rhombohedral InSiTe (R3̄m), vacancy on the In sublattice (V_In) by r2SCAN+rVV10 with HSE06 band edges → spectral width of the emission at room temperature (e⁻ capture, initial q = 0) 0.20 eV
orthorhombic aluminum orthotantalate (Cmmm) by DFT (r2SCAN) (remark: has imaginary modes) → wavenumber of the most imaginary phonon mode -17 cm^-1, phonon cutoff frequency 868 cm^-1
ZrTiO4 (I41/a) by hybrid DFT (HSE06) → theoretical minimum direct energy gap 5.03 eV [experimental value: ZrTiO4 (alloy, Pbcn): band gap 3.65 eV (diffuse reflectance at room temperature)]
tetragonal rubidium hexabromotellurate(IV) (I4/m) by DFT (r2SCAN) → mean atomic volume 35.7 A^3/atom
trigonal Sn₄AsTe₇ (P3̄m1) by r2SCAN+rVV10 → Bader volume averaged over Sn sites 23.7 Å^3, Bader volume averaged over As sites 21.4 Å^3, Bader volume averaged over Te sites 36.6 Å^3
monoclinic Na₃FeO₃ (P2₁/c) by hybrid DFT (HSE06) → highest Fe on-site moment magnitude within atom-centered spheres 3.72 μB, highest O on-site moment magnitude within atom-centered spheres 0.21 μB
orthorhombic LiCa₂Cu₂ (Cmmm) by r2SCAN+rVV10 → G 15 GPa, Young's modulus 39 GPa
KMg2Cd2Sb3 (R-3m) by DFT-PBEsol → wavenumber of the lowest-lying optical phonon at the Brillouin zone centre (negative if imaginary) 34.04 cm^-1
tetragonal YCoSb₂ (P4/nmm) by DFT (r2SCAN) → site magnetic moment (max.) 1.31 μB, magnetisation μ0M 0.00 T, magnitude of the spin polarization at the Fermi level 0.00 %, energy by which FM order is favored over the best competing order -11 meV per magnetic atom
tetragonal palladium monosilicide (P4/nmm) by DFT (r2SCAN) → unscreened intraband plasma energy 5.43 eV, lowest of the three principal unscreened plasma energies 5.15 eV, lowest plasmon energy 20.32 eV, total solar absorptance of an opaque surface 45 %, VLT (10 nm film) 25 %, spectral width of the hyperbolic regime 0.00 eV
rhombohedral Ba₉Sc₂Si₆O₂₄ (R3̄) by DFT (r2SCAN) → Frohlich constant for electrons 5.00, binding energy of the electron polaron 266 meV, ⟨ħω_LO⟩ 49 meV
tetragonal Hf₂IrAg (P4/mmm) by MACE-MPA-0 (machine-learned potential) → wavenumber of the lowest-lying optical phonon at the Brillouin zone centre (negative if imaginary) -44.70 cm^-1
rhombohedral silver(I) orthoborate (R3̄c), F on the O site (F_O) by hybrid DFT (HSE06) → (+/−) transition level above the valence band 1.98 eV, (+/−) transition level below the conduction band 0.23 eV
monoclinic Rb₂MoO₂S₂ (C2/c) by HSE12s → theoretical electronic band gap 3.21 eV
tetragonal Sc₄MgIn₅ (P4/mmm) by DFT (r2SCAN) → average imaginary part of the interband relative permittivity (800–2500 nm) 32
tetragonal La₂InCd (P4/mmm) by r2SCAN+D4 → mean atomic volume 30.4 A^3/atom
cubic Cs₈Ga₅H₁₅ (Fd3̄) by DFT (r2SCAN) → Pugh's ductility index (B/G) 1.48, P-wave velocity VP 2.51 km/s, shear sound velocity 1.50 km/s, average sound velocity 1.66 km/s, θ_Debye 173 K, lower limit of lattice thermal conductivity 0.38 W/(m·K)
triclinic C₁₉H₁₅NO₃S (P1̄) by hybrid DFT (HSE06) → theoretical minimum direct energy gap 2.50 eV, theoretical band gap in the presence of spin-orbit coupling 2.43 eV
cubic La₃Co₄Sn₄ (I4̄3m) by DFT (r2SCAN) → Sn 5s orbital occupancy per atom 1.4, Sn 5s-band center vs. EF (occupied states) -7.91 eV, Sn 5p orbital occupancy per atom 2.9, Sn 5p-band center vs. EF (occupied states) -2.78 eV
tetragonal RhCuGa₄ (I4₁/amd) by DFT (r2SCAN) → Rh 4d partial density of states at the Fermi level per eV per Rh atom 0.53, Cu 3d partial density of states at the Fermi level per eV per Cu atom 0.084, Ga 4s partial density of states at the Fermi level per eV per Ga atom 0.063, Ga 4p partial density of states at the Fermi level per eV per Ga atom 0.33
rhombohedral K₄BiPu₃S₈ (R3̄m) by r2SCAN+rVV10 → net spin moment 0.94 μB per atom
orthorhombic europic fluoride (Pnma) by DFT (r2SCAN) → rms atomic displacement of europium per Cartesian direction at 298 K 0.068 angstrom, rms atomic displacement of fluorine per Cartesian direction at 298 K 0.097 angstrom
rhombohedral CdAlAsSe (R3m) by PET-OMAD-S (machine-learned potential) → mean atomic volume 25.1 A^3/atom
tetragonal HfNb₂ (I4/mmm) by DFT (r2SCAN) → spectral reflectance R(λ) at 450 nm 53 %, spectral reflectance R(λ) at 550 nm 54 %, spectral reflectance R(λ) at 633 nm 58 %, spectral reflectance R(λ) at 650 nm 60 %